First-principles data

Yb3B5O12 in #53 / r2SCAN / spontaneous magnetization: 0.19 T
CuRuF6 in #2 / r2SCAN+U / average Bader charge of Cu: 1.47 e / average Bader charge of Ru: 2.25 e / average Bader charge of F: -0.62 e
Sc6CoBi2 in P-62m / r2SCAN / worst-axis resistivity scaling figure of merit ρ0 × λ: 53.5 ×10⁻¹⁶ Ω m² / degree of transport spin polarisation: 56 %
BaGeSiS4 in P21/m, Pm on Ge's site / r2SCAN+rVV10 with HSE06 band edges / number of unpaired electrons outside 4f shells in charge state +1: 0.00 / number of unpaired electrons outside 4f shells in charge state 0: 1 / number of unpaired electrons outside 4f shells in charge state -1: 0.00
CaHfGe2O7 in #5 / r2SCAN / electron Fröhlich coupling constant: 2.81 / electron polaron binding energy: 147 meV / m*_pol (electron): 0.83 mₑ / Fröhlich coupling constant α for holes: 6.82 / effective LO phonon energy ħω_LO: 50 meV
LuTa3O9 in #11 / r2SCAN / modulus of elasticity in shear: 92.3 GPa / Young's modulus: 231 GPa / lateral contraction ratio ν: 0.25 / crystal density: 9.07 g/cm^3 / bulk modulus B: 154 GPa / A^U: 0.99
Ca3Hf2O7 in #63 / G0W0 with spin-orbit coupling / calculated bandgap: 6.23 eV
V4CoIr5 in #123 / r2SCAN / average Bader charge of V: 1.19 e / average Bader charge of Co: 0.49 e / average Bader charge of Ir: -1.05 e
Gd3CoSn in #221 / r2SCAN / bulk modulus B0: 57 GPa
Ta2CrRh in P4/mmm / r2SCAN / mean imaginary dielectric constant ε₂ due to interband transitions at wavelengths of 800 to 2500 nm: 37
titanium monosulfide (TiS) in #194, -0.8% equibiaxial strain in (10-10) / HISS (remark: doubtful: the average over energy may be far from the value at the Fermi level itself, and can even change the other way) / density of states N(E) averaged over approximately EF ± 0.2 eV: 0.315 states/eV per atom
ScSnTaO6 in P42nm / r2SCAN / highest polar LO phonon frequency: 801 1/cm
MnIn15Te7Se16Br in #8 / r2SCAN+rVV10 / E_form: -0.60 eV per atom
HfZrTiWS8 in P2/m / r2SCAN+rVV10 / volume: 20.4 Å³ per atom
Sr5B3O9F in Cm / PBEsol (remark: doubtful) / orientationally averaged effective hole mass (harmonic average): 2.996 mₑ
Mg2SnSiP4 in #82, substitutional Ni impurity at the Sn site, growth conditions most conducive to defect formation / r2SCAN with HSE06 band edges / formation energy (EF = Eg/2): 2.52 eV
C2H10N2O6P2Zn2 in P21/c / HSE06 / calculated bandgap: 7.10 eV
chromium metaphosphate (CrP3O9) in #14 / r2SCAN+U / calculated direct gap Eg^dir: 3.73 eV
quaternary Heusler CrFeCoGe in #216 / PBEsol+SOC / net magnetization: 0.75 Bohr magnetons per atom; vs lab value: saturation moment per atom = 0.75 μB (polycrystal, 5 K, M(H) in a PPMS)
CaAsP2 in #2 / r2SCAN / E_form: -0.72 eV per atom
Ca2MgAsP in #36 / r2SCAN / magnitude of CQ(As): 34.3 MHz / highest-frequency As NQR line: 18.2 MHz / Vzz(P): 1.97 ×10²¹ V/m² / P-site field-gradient asymmetry parameter: 0.03
Ba3SrSc2Ta2O12 in #132 / r2SCAN / clamped-ion dielectric permittivity ε(∞): 4.49 / frequency of the lowest Γ-point optical mode: 54 1/cm / highest zone-centre vibrational frequency including the LO shift: 830 1/cm / mean infrared-active phonon frequency: 126 1/cm / smallest eigenvalue of the total (electronic + ionic) static dielectric tensor: 44.3
Co2NiAg3 in #156 / PBEsol / E_form: 0.32 eV per atom
TiNb2 in #139 / r2SCAN / volume: 17.7 Å³ per atom
silicon diselenide (SiSe2) in #14, Si self-interstitial / r2SCAN+rVV10 with HSE06 band edges / spectral width of the emission at T = 300 K (e⁻ capture, initial q = +1): 0.41 eV
Ca2TiVN4 in #166, double counting: fixed, bands: pbesol, kelvin: 600 / PBEsol+DMFT at 600 K with a fixed double counting, paramagnetic / paramagnetic DMFT band gap: 0.0 eV / DMFT quasiparticle mass enhancement m*/mb: 1.59 / Sommerfeld parameter γ per f.u. in dynamical mean-field theory (DMFT): 17.7 mJ/(mol K²) / largest long-time local moment (z component, paramagnetic DMFT): 0.56 μ_B / maximum DMFT instantaneous local moment √⟨m_z²⟩: 1.71 μ_B
La2WO6 in #13 / r2SCAN / Vzz(W): -26.9 ×10²¹ V/m² / W-site field-gradient asymmetry parameter: 0.42
NbFeP in #62 / r2SCAN / TCR at 300 K: 0.40 % per K / electrical resistivity at 77 K: 4.5 uOhm cm / 300 K resistivity of a 8 nm line along the most conductive of the three axes: 76 uOhm cm / current-weighted electron mean free path at 300 K: 8.1 nm / Drude scattering time τ at 300 K: 31 fs / electronic thermal conductivity κe at 300 K estimated using the Wiedemann-Franz law: 15 W/m-K
c-boron nitride, complex of a substitutional C impurity at the B site and a substitutional C impurity at the B site / HSE06 / complex binding energy ((C_B-C_B)^+2 formed from C_B^+1 + C_B^+1, isolated defects minus complex): -0.81 eV / complex binding energy ((C_B-C_B)^+1 formed from C_B^0 + C_B^+1, isolated defects minus complex): 0.53 eV / complex binding energy ((C_B-C_B)^0 formed from C_B^-1 + C_B^+1, isolated defects minus complex): 1.53 eV
Ga5P4Sb in #160, at 3 GPa / SG4 / lowest zone-center optical phonon frequency (negative if imaginary): 35.67 1/cm
tungstenite (tungsten disulfide) in #194, tungsten–sulfur divacancy / HSE06 (remark: a lower state of v_S–v_W(-1) may be missing) / acceptor ionization energy (-1/0): 0.43 eV / transition level ε(-1/0) measured down from the CBM: 1.08 eV / transition level ε(-2/-1) measured from the VBM: 0.89 eV / transition level ε(-2/-1) measured down from the CBM: 0.61 eV
Ni2PdTe6 in P-31m / r2SCAN+rVV10 / imaginary dielectric function ε2 (interband only) at 3 eV: 7.5 / imaginary dielectric function ε2 (interband only) at 5 eV: 4.3